Simulation summary

Formula, Space group, System, Method, Remark, Result, expt.
HfZr2O6, "P-31m, trigonal", -, DFT-PBEsol, -, lowest optical phonon at the zone centre (negative if imaginary) 41.19 cm⁻¹; mean electronic relative permittivity 5.177; long-wavelength refractive index (mean over directions) 2.275; birefringence (extraordinary less ordinary index) -0.194, -
Ag6CuF8, C2/m, -, r2SCAN+U, -, energy above hull 46 meV/atom; density 6.72 g/cm³, -
YAu8Al2, "C2/m, monoclinic", -, DFT (r2SCAN), -, bulk modulus 121 GPa, -
ordered Sr1.5Ca1.5Si5, "C2, monoclinic", -, PET-OMat-S (machine-learned potential), -, shear modulus (Hill average) 25.96 GPa; Young's modulus (Hill average) 65.11 GPa; Poisson's ratio (Hill average) 0.254; longitudinal speed of sound in a polycrystal 5.135 km/s; transverse speed of sound in a polycrystal 2.949 km/s; elastic Debye temperature 342.5 K, -
cubic MgS(100) with a C-type Gd2O3(110) overlayer, -, -, r2SCAN+rVV10 with HSE06 band edges, 4f levels left out, valence offset (film less substrate) -2.13 eV; conduction offset (film less substrate) -0.570 eV, -
zinc-blende germanium carbide, "F-43m, cubic", -, GFN1-xTB (tight binding), -, volume 12 Å³/atom, -
SrIn2O4, Pnma, -, DFT (r2SCAN), -, elastic constant (C11) 225 GPa; elastic constant (C12) 83.7 GPa; elastic constant (C13) 97.1 GPa; elastic constant (C22) 284 GPa; elastic constant (C23) 104 GPa; elastic constant (C33) 247 GPa, -
NiMn4O8, "C2/m, monoclinic", -, r2SCAN+U, -, elastic constant (C44) 98.1 GPa; elastic constant (C55) 27.3 GPa; elastic constant (C66) 38.7 GPa; elastic constant (C15) 2.5 GPa; elastic constant (C25) 2.1 GPa; elastic constant (C35) 2.7 GPa, -
MgGeSe2, "R-3m, rhombohedral", (0001) surface plane, DFT (r2SCAN), -, surface energy 0.2 J/m2, -
amorphous ZrO2, -, "interstitial Al, mean over sites", hybrid DFT (HSE06), this method missed its lab check; a learned potential made the glass, vertical level above valence band (charge +1 to +2) 2.66 eV; vertical level below conduction band (charge +1 to +2) 2.54 eV, -
CoCu4In, "F-43m, cubic", -, PET-OMat-S (machine-learned potential), not the ground state, lowest optical phonon at the zone centre (negative if imaginary) 49.61 cm⁻¹, -
Ca2InSn, "Fm-3m, cubic", -, DFT (r2SCAN), -, mean Bader basin volume (Ca) 15.4 Å³; mean Bader basin volume (In) 38.8 Å³; mean Bader basin volume (Sn) 43.9 Å³, -
MgCd2STe2, "P3m1, trigonal", "Cd-site vanadium (next to 3 S and 1 Te), 1 of 8 replaced", DFT (r2SCAN), -, lattice constant a 4.440 Å; lattice constant c 10.85 Å; mean distance from the doped site to its 4 nearest neighbours 2.544 Å; change in volume per atom -1.264 %, -
Rb2MgO2, "Ibam, orthorhombic", H interstitial, the study of a defect in DD-RSH-CAM (with r2SCAN+rVV10's lattice and size correction), -, "defect's acceptor level by DD-RSH-CAM, above the valence-band top 4.80 eV; defect's deepest level by DD-RSH-CAM, from the nearer band edge 1.28 eV; interstitial hydrogen's donor level below the conduction-band bottom, by DD-RSH-CAM 1.28 eV; formation energy of interstitial H⁺ at the valence-band top, from H2 gas, by DD-RSH-CAM -2.94 eV", -
AuAlF6, "R-3, rhombohedral", -, hybrid DFT (HSE06), -, volume 13 Å³/atom, -
C16H15N3O3S, "P-1, triclinic", -, r2SCAN+rVV10, -, field gradient Vzz (S) 2.39 ×10²¹ V/m²; field gradient's asymmetry (S) 0.27; quadrupole coupling size (S) 4.01 MHz; highest NQR line (S) 2.03 MHz, -
trigonal CaMg2As2(10-11) with a tetragonal CuInS2(101) overlayer, -, -, r2SCAN+rVV10 with HSE06 band edges, -, valence offset (film less substrate) -0.799 eV; conduction offset (film less substrate) -1.45 eV, -
monoclinic hafnia, -, N interstitial adjacent to Hf-site Ti, hybrid DFT (HSE06), Ti_Hf–N_i can rearrange into a lower defect, metastable transition level above valence band (-1/-2) 4.10 eV; metastable transition level below conduction band (-1/-2) 1.58 eV, -
iron trihydride, "Pm-3m, cubic", -, DFT (r2SCAN), -, states at the Fermi level per eV per atom of its element (Fe 3d) 1.06; states at the Fermi level per eV per atom of its element (H 1s) 0.031, -
Sn2(SO4)3, "R-3, rhombohedral", -, DFT (r2SCAN), -, nearest neighbours (S–O) 1.44 Å; nearest neighbours (Sn–O) 2.04 Å, -
C11H14CuN4O7, P-1, -, r2SCAN+rVV10, -, energy of formation -0.5 eV/atom, -
EuPd2Al3, "P6/mmm, hexagonal", -, DFT (r2SCAN), "metallic, and in good metals electrons carry most of the heat", bulk over shear modulus 2.07; longitudinal sound speed 5.04 km/s; transverse sound speed 2.73 km/s; mean sound speed 3.05 km/s; Debye temperature 345 K; minimum lattice thermal conductivity 0.84 W/(m K), -
Ca3B2N4, "Pnnm, orthorhombic", "vacancy on the N sublattice, Wyckoff position 8h (0.23, 0.41, 0.16)", r2SCAN with HSE06 band edges, further charges may be stable, unpaired electrons (charge +1) 0.00; unpaired electrons (charge 0) 1, -
Hf2(PO4)2(SeO4), "Pc, monoclinic", -, r2SCAN+rVV10, -, energy of formation -2.6 eV/atom, -
BaIn2O4, "P2_1/m, monoclinic", positive charge carriers (holes), r2SCAN with spin–orbit coupling, -, Seebeck coefficient at 300 K (doping 1e+18 per cm³) 720 μV/K; Seebeck coefficient at 300 K (doping 1e+19 per cm³) 522 μV/K; Seebeck coefficient at 300 K (doping 1e+20 per cm³) 329 μV/K; Seebeck coefficient at 300 K (doping 1e+21 per cm³) 165 μV/K, -
Ni2GaO2(BO3), Pbam, -, r2SCAN+U, -, volume 9 Å³/atom, volume 9.27 Å³/atom (diffraction)
K3LiCe3S8, "R-3m, rhombohedral", -, r2SCAN+rVV10, -, electron density of states mass 32 m_e; effective density of conduction states at 300 K 4.6e+21 per cm³; distance to the next conduction band 0.00 eV; hole mass 2.4 m_e; hole density of states mass 4.9 m_e; effective density of valence states at 300 K 2.7e+20 per cm³, -
BaPt2SbAs, "P2_1/m, monoclinic", -, DFT (r2SCAN), -, unscreened plasma energy of free electrons 4.13 eV; least unscreened plasma energy over polarisations 2.04 eV; lowest plasmon 12.49 eV; plasmonic quality −ε1/ε2 at 633 nm 0.40; sunlight absorbed by an opaque piece 45 %; daylight through a 10 nm film 42 %, -
Ta14NbIr, "Cmmm, orthorhombic", -, DFT (r2SCAN), -, interband ε2 (3 eV) 16; interband ε2 (5 eV) 14, -
interface between Al0.9Si0.1O0.94N0.4 and GaN, -, -, dielectric-dependent PBE0, a learned potential made the glass, theoretical insulator gap 5.612 eV, -
Ti3Mn4P4, "Immm, orthorhombic", -, DFT (r2SCAN), "metallic, and in good metals electrons carry most of the heat", bulk over shear modulus 1.35; longitudinal sound speed 6.71 km/s; transverse sound speed 4.09 km/s; mean sound speed 4.52 km/s; Debye temperature 571 K; minimum lattice thermal conductivity 1.5 W/(m K), -
C10H8N2O7P2Sn3, "P-1, triclinic", -, r2SCAN+rVV10, -, bulk modulus 18 GPa, -